Compound & Symmetry & Case & Functional & V/N [Å^3/atom] & observed \\
\hline
trigonal Hf2ZrCN2 & P3m1 & uniaxial strain ε = -1.5% along [11-20] & DFT (PBEsol) & 11.8 & - \\
tetragonal Zr3ScAg4 & I4mm & - & HISS+SOC & 20.2 & - \\
rhombohedral CsNi(SeO4)2 & R-3 & - & r²SCAN+U & 15.9 & - \\
rhombohedral Sc2TiInO6 & R3 & at a pressure of 6 GPa & PET-OMat-S (machine-learned potential) & 11.6 & - \\
monoclinic Mn6Ge5 & C2/m & - & r2SCAN meta-GGA & 14.9 & - \\
MnTaO3F & P-1 & - & r²SCAN+U & 12.9 & - \\
Tl2CeCl6 & P21/c & - & r²SCAN+rVV10 & 29.7 & - \\
monoclinic ErAc2ScO6 & P21/c & - & r2SCAN meta-GGA & 14.8 & - \\
monoclinic BaTe3O7 & P21/c & - & r2SCAN meta-GGA & 16.6 & volume = 16.41 Å³/atom (293 K, diffraction) \\
trigonal HfSnS4 & P-3m1 & under biaxial strain of +0.5% in the (0001) plane & DFT-LDA & 21.4 & - \\
orthorhombic ordered In0.4Ga0.6P0.4As0.6 & Imm2 & - & optPBE-vdW & 25.1 & - \\
orthorhombic PaBN & Cmcm & - & r2SCAN meta-GGA & 12.1 & - \\
BeAl2Se4 & I-4 & - & r²SCAN+rVV10 & 22.1 & - \\
Fe2TiGa & P4/mmm & - & r2SCAN meta-GGA & 13.0 & Fe2TiGa (Fm-3m): volume = 12.54 Å³/atom (diffraction) \\
trigonal Ti3NbP5 & P3m1 & - & r²SCAN+rVV10 & 15.6 & - \\
Ni4SnSb12 & Im-3 & - & r2SCAN meta-GGA & 23.3 & - \\